Calculated properties

Calculations on STe₅ (#5) (temperature: 300, bands: hse06, carriers: holes, doping: 19) with perturbation theory (r2SCAN) yield an electronic permittivity, as AMSET was given it of 21.2.
With HSE06 with spin-orbit coupling, we obtain for ordered Ga₀.₂Al₀.₈Sb (#36) a computed band gap of 1.20 eV. Experimentally, Ga0.2Al0.8Sb (alloy, F-43m) has a band gap of 1.49 eV (300 K, cast ingot, p-type 8.6e17 to 2.8e18 cm-3, optical).
Calculations on Br₃Cs (#62) with r²SCAN yield a formation energy of -1.10 eV/atom. Experiment gives it a formation enthalpy of -432.6 kJ/mol (298.15 K, National Bureau of Standards evaluation of measurements).
Calculations on MnNi₂Se₄ (#12) with r²SCAN yield a magnetic moment of 0.00 μB/atom.